Calculated properties

Formula	Symmetry	Case	measured	Functional	Remark	Result
Nb2GdB2H4	No. 65	-	-	DFT (r2SCAN)	-	B0 174 GPa
SnAg3	No. 221	-	-	DFT (LDA)	doubtful	Fermi-surface average of vF 11.82 10⁵ m/s
InN (indium nitride)	-	+1.2% equibiaxial strain in (0001)	unstrained InN (P63mc): band gap = 0.7 eV (300 K, direct)	PBE0	doubtful: the step to a band edge, which was taken from another method's bands, may not hold here	calculated minimum direct band gap 1.366 eV
MgS (magnesium sulfide)	No. 63	-	-	DFT (r2SCAN)	-	net spin moment 0.00 μB per atom
Pb3Gd	No. 221	-	-	DFT (r2SCAN)	-	crystallographic density Dx 11.22 g/cc; E_coh per atom 3.50 eV per atom; density of states at the Fermi energy 0.70 per eV per atom
ZnNaP	No. 216	-	-	PET-OMat-S (machine-learned potential)	-	cell volume per atom 19.3 Å³/atom
PbSnO2	No. 129	freestanding sheet, layer count 2	-	rev-vdW-DF2	-	energy of cleavage 0.40 J m⁻²
TcTi2O6	No. 44	-	-	r²SCAN+U	-	net spin moment 0.00 μB per atom
YSr2AgS4	No. 65	-	-	DFT (r2SCAN)	-	crystallographic density Dx 4.18 g/cc; E_coh per atom 4.76 eV per atom
LuDyS3	No. 62	-	-	hybrid DFT (HSE06)	4f levels left out	calculated minimum direct band gap 1.42 eV
L12 zirconium trialuminide	No. 221	-	ZrAl3 (I4/mmm): volume = 17.26 Å³/atom (diffraction)	PET-OMat-S (machine-learned potential)	-	cell volume per atom 17.3 Å³/atom
LiMgAs	F-43m	at 10 GPa	-	MS2	-	electron effective mass m* 0.29 mₑ
alpha-cadmium sulfate	-	ion: Mn2+	-	a hybrid's calculation of manganese's light (HSE06 ΔSCF on r²SCAN+U's structure, scaled to measurement)	-	Mn²⁺ emission energy 2.28 eV
ZrHfCAs	No. 156	-	-	SevenNet-l3i5 (machine-learned potential)	doubtful: it relaxed to a cell whose proportions differ from the given one's by over 8%	B0 170 GPa
rock salt calcium selenide	No. 225	-1% equibiaxial strain in (001)	-	DFT-PBEsol	-	minimum optical phonon frequency ω_min at the Γ point (imaginary modes negative) 175.5 cm-1; κl,avg (300 K) 16.72 W/(m·K); basal-plane (⊥ c) lattice thermal conductivity at T = 300 K 17.57 W/(m·K); phonon thermal conductivity along the c-axis at 300 K 15.02 W/(m·K); mean phonon thermal conductivity κph at 300 K, excluding phonon-isotope scattering 18.23 W/(m·K)
CoMgO2	No. 8	-0.5% equibiaxial strain in (100)	-	MACE-MPA-0 (machine-learned potential)	-	cell volume per atom 12.2 Å³/atom